When BaMgAlSi2 (space group I-4m2) is calculated with DFT (r2SCAN), the Re εr at 633 nm wavelength is 7.4 and the absorptive part ε2 of the complex permittivity for 633 nm light is 17.
We ran hybrid DFT (HSE06) on the scandium zinc gallium selenide ScZn3GaSe6 (space group R3m) and found that its calculated smallest valence-to-conduction band gap at the same k-point is 0.297 eV and its hole effective mass (harmonic mean over directions) is 0.267 m0.
When the neutral Te vacancy (V_Te) in Ga2GeTe (space group I-42d) is calculated with HSEsol, the ΔM_tot per vacancy is 0.00 Bohr magnetons.
We ran DFT (r2SCAN) on the sodium barium tantalum oxide NaBa3TaO6 (space group R-3c) and found that its frequency of the most intense IR-active phonon is 281 cm^-1, its integrated IR intensity (strongest peak) is 2615 km/mol, its sum of IR intensities is 9570 km/mol and its frequency of the highest polar LO mode is 602 cm^-1.
When double perovskite LiBa2OsO6 is calculated with r2SCAN, at 300 K with vibrations, the equilibrium volume at 300 K (r2SCAN + phonons) is 13.58 Å³ per atom. When it is measured, the volume is 13.31 Å³/atom (diffraction).
We ran DFT (r2SCAN) on the Mg-Cu-Ga compound Mg3Cu2Ga (space group Fd-3m) and found that its abs. cross section per particle volume (small sphere in water, 400–700 nm) is 11 μm²/μm³ and its abs. cross section per particle volume (small sphere in water, 700–1350 nm) is 2.3 μm²/μm³.
When BaMnP2Se8 (space group P-3) is calculated with r2SCAN+rVV10, the C11 is 76.8 GPa, the C12 is 18.5 GPa, the C13 is 17.9 GPa, the C33 is 57.4 GPa, the C44 is 23.1 GPa and the C14 is 5.2 GPa.
We ran DFT (r2SCAN) on K2LiBO3 (space group C2) and found that its absolute value of eQV_zz/h at the boron nucleus is 2.54 MHz and its maximum boron nuclear quadrupole resonance (NQR) frequency is 1.28 MHz.
When amorphous C49H40B11 at 1.410 g/cm³ is calculated with r2SCAN+rVV10 (remark: a learned potential made the glass), the minimum thermal conductivity κ_min at 300 K from the Cahill model is 1.4 W/(m·K), the Cahill-Pohl minimum thermal conductivity at high temperature is 1.8 W/(m·K), the speed of sound (longitudinal) is 6.47 km/s and the S-wave velocity is 3.58 km/s.
We ran DFT (r2SCAN) on the Sc-Mn-Ni compound Sc2Mn3Ni (space group C2/m) and found that its 3d-projected electron count per Sc site in the occupied bands is 1.9, its occupied Sc 3d band centre relative to EF is -1.60 eV, its 3d-projected electron count per Mn site in the occupied bands is 5.6, its occupied Mn 3d band centre relative to EF is -2.94 eV, its 3d-projected electron count per Ni site in the occupied bands is 8.8 and its occupied Ni 3d band centre relative to EF is -2.03 eV.
We ran DFT (r2SCAN) on the Ta-Fe-Ni compound TaFe2Ni9 (space group P4/mmm) and found that its mean net atomic charge of Ta from Bader analysis is 1.36 e, its mean net atomic charge of Fe from Bader analysis is 0.54 e and its mean net atomic charge of Ni from Bader analysis is -0.27 e.
We ran hybrid DFT (HSE06) on ZnTiSb2O6 (space group P1) and found that its calculated Eg is 3.81 eV.